Computed values

DFT (r2SCAN) run on orthorhombic HfZr (Pmma) (remark: metallic, and in good metals electrons carry most of the heat) finished: Pugh's ratio B/G = 2.00, longitudinal sound velocity = 4.19 km s⁻¹, shear wave velocity = 2.30 km s⁻¹, Debye-averaged speed of sound = 2.56 km s⁻¹, characteristic Debye temperature Θ = 268 K, minimum phonon thermal conductivity = 0.61 W m-1 K-1
r2SCAN with HSE06 band edges run on orthorhombic perovskite LaTmO3, missing O atom (v_O), site 4c at 0.45 0.25 0.62, in the growth that favours it most (remark: further charges may be stable) finished: defect formation energy at mid-gap = -0.18 eV
DFT (r2SCAN) run on Ta2CrRe (Fm-3m) (remark: the magnetic order is undecided) finished: maximum local magnetic moment = 1.06 Bohr magnetons, net magnetization = 0.14 T, abs(P(EF)) = 54 %, lowest energy among non-FM spin configurations, referenced to FM = 4 meV per magnetic atom
r2SCAN+rVV10 run on orthorhombic Ba3SiN3 (Cmce) finished: density of states at the Fermi energy = 0.17 per eV per atom
rSCAN run on orthorhombic B2NP (Pmc21), +2.4% biaxial strain in the (001) plane finished: mean atomic volume = 9.0 Å³ per atom
DFT (PBEsol) run on monoclinic Mg3Y4Co2 (P2/m), +1.5% uniaxial strain along [100] finished: electronic density of states near the Fermi level (within about 0.2 eV) = 0.877 states/eV per atom, energy relative to the unstrained structure = 0.353 meV/atom, uniaxial normal stress (compression negative) = 0.440 GPa
DFT (r2SCAN) run on LiNbO3-type ZnGeO3 (R3c), at 300 K finished: heat-carrier mean free path (median) = 56 nm, median heat-carrier speed = 3.9 km s⁻¹, median relaxation time τ of the heat carriers = 13 ps
DFT (r2SCAN) run on orthorhombic Sc3Cu4Ge4 (Immm) finished: temperature coefficient of resistivity at 300 K = 0.37 % per K, electrical resistivity at 77 K = 2.9 μΩ cm, 8 nm wire resistivity at 300 K along the best of three axes = 35 μΩ cm, current-weighted electron mean free path at 300 K = 16 nm, Drude momentum relaxation time at 300 K = 25 fs, κe (Wiedemann–Franz, 300 K) = 37 W m-1 K-1
DFT (r2SCAN) run on LaNiCuAl (R3m), (0001) surface, ending in La over Ni finished: vacuum work function = 2.85 eV
hybrid DFT (HSE06) run on triclinic C14H10ClNO6 (P-1) finished: theoretical direct gap Eg^dir = 4.16 eV, theoretical electronic band gap Eg with SOC included = 4.16 eV
hybrid DFT (HSE06) run on monoclinic Zr3CSe3 (P21/m) finished: theoretical bandgap energy = 0.00 eV
PET-MAD-S 1.6+D3(BJ) (machine-learned potential) run on monoclinic MgZn2CdTe2Se2 (Pm) finished: formation energy from the elements = -0.80 eV per atom
DFT (r2SCAN) run on hexagonal Ti5W (P-62m) finished: Vzz at the W nucleus = 1.75 ×10²¹ V/m², electric field gradient asymmetry η at the tungsten nucleus = 0.00
DFT (r2SCAN) run on monoclinic LuH2Se2Cl (P21/m) finished: theoretical bandgap energy = 2.12 eV
DFT (r2SCAN) run on Ti2Cu3 (I4/mmm) (remark: has imaginary modes) finished: phonon ω_min (imaginary modes negative) = -66 cm^-1, highest lattice vibrational frequency = 284 cm^-1
DFT (r2SCAN) run on triclinic La5GdN6 (P1) finished: net magnetization = 0.37 T
DFT (r2SCAN) run on tetragonal Mg4RhAu3 (P4/mmm) finished: electronic density of states N(EF) with SO coupling = 0.28 per eV per atom
r2SCAN+U run on NaPb2PuBr8 (P-1) finished: 4p-projected electron count per Br site in the occupied bands = 5.4, mean energy of the filled bromine 4p states measured from the valence band edge = -1.83 eV
hybrid DFT (HSE06) run on powellite (CaMoO4) finished: theoretical direct gap Eg^dir = 4.88 eV, theoretical electronic band gap Eg with SOC included = 4.88 eV [measured: band gap 4.76 eV (single crystal, optical absorption edge), band gap 4.5 eV (tetragonal scheelite, single crystal, optical absorption)]
r2SCAN+SOC run on rhombohedral Ta2W2O11 (R-3m), n-type carriers finished: maximum PF/τ at 600 K with a Seebeck coefficient of at least 100 μV/K in magnitude = 11 ×10¹⁰ W/(m K² s)
DFT (r2SCAN) run on monoclinic Ca8Hf3GeO16 (P21/m) finished: density = 5.38 g/cm³, ΔE vs. competing phases = 30 meV/atom, cohesive energy = 6.36 eV per atom
r2SCAN+rVV10 run on monoclinic AgSbH2Cl8 (C2/m) finished: mean energy of the filled hydrogen 1s states measured from the valence band edge = -6.02 eV, 3p-projected electron count per Cl site in the occupied bands = 5.4, mean energy of the filled chlorine 3p states measured from the valence band edge = -2.82 eV
DFT (r2SCAN) run on orthorhombic CaNb2F11 (Ibam) finished: spin polarization of the current = 100 %
DFT (r2SCAN) run on Sc6RhZn5 (Cmmm) finished: stiffness matrix element C11 = 166 GPa, stiffness matrix element C12 = 32.4 GPa, stiffness matrix element C13 = 71.3 GPa, stiffness matrix element C22 = 173 GPa, stiffness matrix element C23 = 68.8 GPa, stiffness matrix element C33 = 130 GPa
DFT (r2SCAN) run on CaLaAl3O7 (Cmm2) finished: electron Fröhlich coupling constant = 2.67, electron polaron binding energy = 163 meV, polaron effective mass m*p (electron) = 0.91 mₑ, hole–LO-phonon Fröhlich coupling αh = 7.18, average energy of the polar longitudinal-optic modes = 59 meV
AM05 run on orthorhombic CoPt2 (Immm), spins 90° spiral finished: electronic density of states near the Fermi level (within about 0.4 eV) = 1.431 states/eV per atom, highest spin moment of any atom = 1.909 Bohr magnetons
DFT (r2SCAN) run on tetragonal Mg3CuAu4 (P4/mmm) finished: worst-axis ρ0λ = 11.9 ×10⁻¹⁶ Ω m²
r2SCAN+rVV10 with HSE06 band edges run on TiIr3(110) (Pm-3m)/ThNiSn(110) (F-43m) stack (remark: this method failed a lab check: a barrier's change between two metals on one substrate) finished: n-type Schottky barrier height = 0.06 eV, p-type Schottky barrier height = 0.17 eV
DFT (r2SCAN) run on rhombohedral Y2CoNi3 (R-3m) finished: Vzz at the Y nucleus = 1.24 ×10²¹ V/m², electric field gradient asymmetry η at the yttrium nucleus = 0.07, Vzz at the Ni nucleus = -3.16 ×10²¹ V/m², electric field gradient asymmetry η at the nickel nucleus = 0.16, absolute value of the nuclear quadrupole coupling constant of nickel = 12.4 MHz, position of the highest-frequency peak in the nickel NQR spectrum = 6.21 MHz
r2SCAN+SOC run on monoclinic Ir3Cu4Al3(100) slab (P2/m), 22.5 Å film (remark: doubtful: it includes the strain energy of another functional's geometry) finished: E_surf = 1.93 J/m2
DFT (r2SCAN) run on SrCu2GeS4 (P3221), at 300 K finished: κL along a in a single 100 nm grain = 1.2 W m-1 K-1, lattice thermal conductivity along the b axis within a single 100 nm grain = 1.2 W m-1 K-1, lattice thermal conductivity along the c axis within a single 100 nm grain = 1.1 W m-1 K-1
r2SCAN+rVV10 with HSE06 band edges run on GaN(110) (F-43m)/BaZnF4(110) (Cmc21) stack finished: valence-band offset (GaN minus BaZnF4) = 2.12 eV, conduction-band offset (GaN minus BaZnF4) = -2.04 eV